Crystal  Symmetry  Functional  Result  observed
Sr2RhZn2  C2/m  r2SCAN meta-GGA  energy above hull 8 meV/atom; cohesive energy 2.74 eV/atom; states at Fermi level 0.44 per eV per atom; unenhanced Sommerfeld coefficient 5.15 mJ/(mol K²); density 5.31 g/cm³  -
ScV6Sn4  R-3m  r2SCAN meta-GGA  energy above hull 31 meV/atom; cohesive energy 4.33 eV/atom; states at Fermi level 0.45 per eV per atom; unenhanced Sommerfeld coefficient 11.6 mJ/(mol K²); density 7.13 g/cm³; formation energy with spin-orbit coupling -0.235 eV/atom  -
Ba2SrGe2  Immm, No. 71  r2SCAN meta-GGA  energy above hull 96 meV/atom; cohesive energy 3.31 eV/atom; states at Fermi level 0.11 per eV per atom; unenhanced Sommerfeld coefficient 1.30 mJ/(mol K²); density 4.76 g/cm³  -
PtBi4  C2/c, No. 15  r2SCAN+rVV10  energy above hull 81 meV/atom; cohesive energy 3.35 eV/atom; states at Fermi level 0.35 per eV per atom; unenhanced Sommerfeld coefficient 4.15 mJ/(mol K²); density 11.2 g/cm³; formation energy with spin-orbit coupling -0.047 eV/atom  -
VCr3As4  P2/m  r2SCAN meta-GGA  energy above hull 13 meV/atom; cohesive energy 3.78 eV/atom; states at Fermi level 0.37 per eV per atom; unenhanced Sommerfeld coefficient 7.04 mJ/(mol K²); density 6.28 g/cm³  -
Mn5FeGe3  P63/mcm, No. 193  r2SCAN meta-GGA  energy above hull 69 meV/atom; cohesive energy 3.71 eV/atom; states at Fermi level 0.59 per eV per atom; unenhanced Sommerfeld coefficient 12.51 mJ/(mol K²); density 7.32 g/cm³  -
La2MgNi9  R3m, No. 160  r2SCAN meta-GGA  energy above hull 4 meV/atom; cohesive energy 4.52 eV/atom; states at Fermi level 0.72 per eV per atom; unenhanced Sommerfeld coefficient 20.3 mJ/(mol K²); density 8.04 g/cm³  -
Ca3Pd4Bi8  Pbam, No. 55  r2SCAN+rVV10  energy above hull 0.0 meV/atom; cohesive energy 3.55 eV/atom; states at Fermi level 0.37 per eV per atom; unenhanced Sommerfeld coefficient 13.1 mJ/(mol K²); density 9.55 g/cm³; formation energy with spin-orbit coupling -0.537 eV/atom  -
Sc6Rh5Al  Immm, No. 71  r2SCAN meta-GGA  energy above hull 39 meV/atom; cohesive energy 5.52 eV/atom; states at Fermi level 0.40 per eV per atom; unenhanced Sommerfeld coefficient 11.3 mJ/(mol K²); density 6.60 g/cm³  -
Ta6Mo5Co  Immm, No. 71  r2SCAN meta-GGA  energy above hull 21 meV/atom; cohesive energy 6.90 eV/atom; states at Fermi level 0.54 per eV per atom; unenhanced Sommerfeld coefficient 15.4 mJ/(mol K²); density 13.8 g/cm³; formation energy with spin-orbit coupling -0.186 eV/atom  -
Zr10FeSb5  I422  r2SCAN meta-GGA  energy above hull 2 meV/atom; cohesive energy 5.35 eV/atom; states at Fermi level 0.66 per eV per atom; unenhanced Sommerfeld coefficient 25.0 mJ/(mol K²); density 7.55 g/cm³; formation energy with spin-orbit coupling -0.703 eV/atom  -
WNiRh  Imm2, No. 44  r2SCAN meta-GGA  energy above hull 32 meV/atom; cohesive energy 6.16 eV/atom; states at Fermi level 0.67 per eV per atom; unenhanced Sommerfeld coefficient 4.74 mJ/(mol K²); density 14.39 g/cm³; formation energy with spin-orbit coupling -0.125 eV/atom  -
BaZnAlGe2  I-4m2, No. 119  r2SCAN meta-GGA  energy above hull 53 meV/atom; cohesive energy 3.39 eV/atom; states at Fermi level 0.33 per eV per atom; unenhanced Sommerfeld coefficient 3.90 mJ/(mol K²); density 5.43 g/cm³  -
LaFe2P2  I4/mmm, No. 139  r2SCAN meta-GGA  energy above hull 7 meV/atom; cohesive energy 4.92 eV/atom; states at Fermi level 0.43 per eV per atom; unenhanced Sommerfeld coefficient 5.00 mJ/(mol K²); density 6.14 g/cm³  Sommerfeld coefficient 19.3 mJ/(mol K²) (by heat capacity, on a polycrystal)
SrYAl4  F-43m  r2SCAN meta-GGA  energy above hull 52 meV/atom; cohesive energy 3.77 eV/atom; states at Fermi level 0.46 per eV per atom; unenhanced Sommerfeld coefficient 6.48 mJ/(mol K²); density 3.63 g/cm³  -
TiNiPtGa  I-4m2, No. 119  r2SCAN meta-GGA  energy above hull 13 meV/atom; cohesive energy 5.19 eV/atom; states at Fermi level 0.15 per eV per atom; unenhanced Sommerfeld coefficient 1.44 mJ/(mol K²); density 11.13 g/cm³; formation energy with spin-orbit coupling -0.724 eV/atom  -